{"formula": "GaAlNAs", "sg": "P3m1", "case": "under 3 GPa pressure", "xc": "r2SCAN", "basal-plane ρe-ph at room temperature [μΩ-cm]": 42.01, "c-axis electron-phonon resistivity at room temperature [μΩ-cm]": 56.19, "electron-phonon coupling constant λ": 0.263, "electron mean free path at room temperature [nm]": 17.03}
{"formula": "PtAl", "sg": "P4/nmm", "xc": "PBEsol", "basal-plane ρe-ph at room temperature [μΩ-cm]": 7.567, "c-axis electron-phonon resistivity at room temperature [μΩ-cm]": 6.480, "electron-phonon coupling constant λ": 0.341, "electron mean free path at room temperature [nm]": 16.89, "experimental value": "PtAl (cubic chiral B20 (FeSi type), P213): resistivity 51 μΩ cm (single crystal, 300 K, electrical transport)"}
{"formula": "Nb2W2C3", "sg": "R3m", "xc": "r2SCAN", "basal-plane ρe-ph at room temperature [μΩ-cm]": 42.89, "c-axis electron-phonon resistivity at room temperature [μΩ-cm]": 87.80, "electron-phonon coupling constant λ": 0.668, "electron mean free path at room temperature [nm]": 3.179}
{"formula": "ZrMoN₂", "sg": "P312", "case": "at the lattice parameters of TiMoN₂", "xc": "PBEsol", "basal-plane ρe-ph at room temperature [μΩ-cm]": 33.95, "c-axis electron-phonon resistivity at room temperature [μΩ-cm]": 39.25, "electron-phonon coupling constant λ": 0.478, "electron mean free path at room temperature [nm]": 6.541}
{"formula": "Zr₃C₂", "sg": "R-3m", "xc": "PBEsol", "basal-plane ρe-ph at room temperature [μΩ-cm]": 15.35, "c-axis electron-phonon resistivity at room temperature [μΩ-cm]": 41.38, "electron-phonon coupling constant λ": 0.162, "electron mean free path at room temperature [nm]": 11.77}
{"formula": "Mg₂TiSn", "sg": "P4/mmm", "xc": "r2SCAN", "basal-plane ρe-ph at room temperature [μΩ-cm]": 17.18, "c-axis electron-phonon resistivity at room temperature [μΩ-cm]": 18.82, "electron-phonon coupling constant λ": 0.205, "electron mean free path at room temperature [nm]": 10.32}
{"formula": "Zr₃AgZn₂", "sg": "P4mm", "xc": "r2SCAN", "basal-plane ρe-ph at room temperature [μΩ-cm]": 40.30, "c-axis electron-phonon resistivity at room temperature [μΩ-cm]": 59.55, "electron-phonon coupling constant λ": 0.384, "electron mean free path at room temperature [nm]": 5.862}
{"formula": "Mg₂ScCu", "sg": "P4mm", "xc": "r2SCAN", "basal-plane ρe-ph at room temperature [μΩ-cm]": 10.42, "c-axis electron-phonon resistivity at room temperature [μΩ-cm]": 12.53, "electron-phonon coupling constant λ": 0.284, "electron mean free path at room temperature [nm]": 10.71}
{"formula": "Mg₃ZrRh₄", "sg": "R-3m", "xc": "r2SCAN", "basal-plane ρe-ph at room temperature [μΩ-cm]": 6.338, "c-axis electron-phonon resistivity at room temperature [μΩ-cm]": 7.254, "electron-phonon coupling constant λ": 0.146, "electron mean free path at room temperature [nm]": 18.87}